Simulation summary

[r2SCANh] lead monosulfide (PbS) (Cmcm, no. 63): average volume per atom = 26.6 A^3/atom; vs expt.: PbS (Fm-3m): volume 25.98 Å³/atom (200 K, diffraction)
[HSE06 hybrid DFT] Na2PdS2 (Cmc21): average volume per atom = 20.1 A^3/atom
[PET-OMat-S+D3(BJ) (machine-learned potential)] KNa2CuO2 (I4mm): average volume per atom = 16.6 A^3/atom
[DFT (PBEsol)] Ba5 Nb2 Pd4 (P4/mmm, no. 123): average volume per atom = 33.0 A^3/atom
[HSE06+D3] platinous bromide (PtBr2) (C2/m, no. 12): average volume per atom = 26.5 A^3/atom
[r2SCAN meta-GGA] Fe2 K6 O5 (Cm, no. 8): average volume per atom = 19.8 A^3/atom
[r2SCAN meta-GGA] Fe1 O6 Ru1 Sr2 (P4/mmm, no. 123): average volume per atom = 12.1 A^3/atom
[HSE06 hybrid DFT] F3 Li1 Ra1 (Pm-3m, no. 221): average volume per atom = 13.7 A^3/atom
[r2SCAN meta-GGA] Na2CdSiO4 (Pmn21): average volume per atom = 13.6 A^3/atom
[r2SCAN meta-GGA] F5 Lu1 Tl2 (Cmcm, no. 63): average volume per atom = 17.9 A^3/atom
[r2SCAN+U] Cs1 F6 Mg1 V1 (Imma, no. 74): average volume per atom = 15.4 A^3/atom
[r2SCAN meta-GGA] Ce1 Fe3 Rh12 (P4/mmm, no. 123): average volume per atom = 14.2 A^3/atom
[r2SCAN+rVV10] In1 Rh1 Te2 (P-3m1, no. 164): average volume per atom = 25.8 A^3/atom
[r2SCAN meta-GGA] sodium manganate(VII) (NaMnO4) (Imma, no. 74): average volume per atom = 14.3 A^3/atom
[r2SCAN+rVV10] Ag1 K1 Po1 (P4/nmm, no. 129): average volume per atom = 31.8 A^3/atom
[r2SCAN meta-GGA] Ag1 Na1 Te1 (Pnma, no. 62): average volume per atom = 25.2 A^3/atom
[r2SCAN meta-GGA] rhenium dinitride (ReN2) (P2_1/c, no. 14): average volume per atom = 8.9 A^3/atom
[r2SCAN meta-GGA] Al2 As2 In1 N1 (I-4m2, no. 119), -1% (001) biaxial strain: average volume per atom = 19.0 A^3/atom
[r2SCAN+rVV10] Br5 In1 K1 Na3 (I4mm, no. 107): average volume per atom = 29.8 A^3/atom
[DFT (PBE)] Rb2OsO4 (C2/m): average volume per atom = 21.5 A^3/atom
[PET-OMAD-S (machine-learned potential)] L12 LaSn3 (Pm-3m): average volume per atom = 26.6 A^3/atom; vs expt.: volume 27.17 Å³/atom (diffraction)
[r2SCAN meta-GGA] LiMgAgZn (F-43m): average volume per atom = 16.5 A^3/atom
[DFT (PBE)] lithium manganese(III,IV) oxide (LiMn2O4) (R3m, no. 160): average volume per atom = 10.0 A^3/atom; vs expt.: LiMn2O4 (Fd-3m): volume 10.02 Å³/atom (diffraction)
[PET-MAD-S 1.6 (machine-learned potential)] rhombohedral tetraaluminium tricarbide (R-3m, no. 166), uniaxially strained by +1.6% along [0001]: average volume per atom = 11.7 A^3/atom; vs expt.: unstrained Al4C3 (R-3m): volume 11.42 Å³/atom (diffraction)